Computed values

r²SCAN gives MnAuSi2 [P1] a mean atomic volume of 14 Å³/atom.
EAM (force field) gives TaW5Mo [Fmm2] (ε_biax = -1.5% in the (001) plane) a mean atomic volume of 16 Å³/atom.
HSE06 gives PbMoF6 [P312] (+3% uniaxial strain along [0001]) a mean atomic volume of 18 Å³/atom.
r²SCAN gives Cs2Au2Hg [C2/c] a mean atomic volume of 36 Å³/atom.
LDA gives CdZnSeTe [I212121] (at 8 gigapascals) a mean atomic volume of 24 Å³/atom.
WC gives Hf2GeSiO8 [P-4m2] (ε_biax = +1.5% in the (001) plane) a mean atomic volume of 12 Å³/atom.
r²SCAN+D3(BJ)-ATM gives Pt3CuAl2 [P3m1] (+2.4% biaxial strain in the (0001) plane) a mean atomic volume of 15 Å³/atom.
rev-vdW-DF2 gives SnW2O8 [P-3m1] a mean atomic volume of 16 Å³/atom.
r²SCAN+U predicts that AgCr(SO4)2 [C2/m] has a mean atomic volume of 12 Å³/atom.
PBEsol predicts that ramsdellite TiO2 (ε_biax = +1% in the (100) plane) has a mean atomic volume of 11 Å³/atom. In the lab, unstrained TiO2 (Pnma) shows a volume of 11.43 Å³/atom (diffraction).
r²SCAN predicts that YScRh2Ga4 [Amm2] has a mean atomic volume of 17 Å³/atom.
PBEsol predicts that KNa2BiBr6 [R3] (+1.6% biaxial strain in the (0001) plane) has a mean atomic volume of 34 Å³/atom.
r²SCAN gives Cs2LiCo(CN)6 [Fm-3m] a mean atomic volume of 18 Å³/atom.
HSE06 gives Hf2CrZn [P4/mmm] a mean atomic volume of 18 Å³/atom.
r²SCAN predicts that Ti2Te [P63/mmc] has a mean atomic volume of 20 Å³/atom.
r²SCAN predicts that NbRh3Zn2 [P4/mmm] has a mean atomic volume of 14 Å³/atom.
r²SCAN predicts that Y3RuO6 [R-3] has a mean atomic volume of 13 Å³/atom.
r²SCAN+U gives Rb5Ce2F12 [C2/m] a mean atomic volume of 20 Å³/atom.
r²SCAN gives ZrMnP [P21/m] a mean atomic volume of 15 Å³/atom.
r²SCAN predicts that Ba4Au2N [P21/m] has a mean atomic volume of 38 Å³/atom.
r²SCAN+rVV10 gives Cs2Pb2BrCl5 [Cm] a mean atomic volume of 34 Å³/atom.
r²SCAN+U predicts that Co3Sb(PO4)4 [Pm] has a mean atomic volume of 11 Å³/atom.
r²SCAN predicts that pyrochlore-type La2Zr2O7 has a mean atomic volume of 14 Å³/atom. When La2Zr2O7 (Fd-3m) is measured, the volume is 14.26 Å³/atom (diffraction).
HSEsol gives HfPd2In [P4/mmm] (uniaxial strain ε = -0.75% along [100]) a mean atomic volume of 18 Å³/atom.
AM05 gives MoAlSb [I4mm] a mean atomic volume of 17 Å³/atom.
PET-OMat-S+D3(BJ) (machine-learned potential) predicts that Mg2Pb2SnS5 [R3m] has a mean atomic volume of 22 Å³/atom.
PBEsol predicts that ZrTa2C [Cmmm] has a mean atomic volume of 16 Å³/atom.
r²SCAN gives MgHf2Al3 [P63/mmc] a mean atomic volume of 18 Å³/atom.
HSE06 predicts that LuBiO4 [I41/a] has a mean atomic volume of 13 Å³/atom.
r²SCAN predicts that Ba6ZrO8 [Fm-3m] has a mean atomic volume of 21 Å³/atom.
r²SCAN predicts that Ti3MoIr2 [Cmmm] has a mean atomic volume of 15 Å³/atom.
r²SCAN+rVV10 predicts that AgAuRu2Se5 [Pca21] has a mean atomic volume of 18 Å³/atom.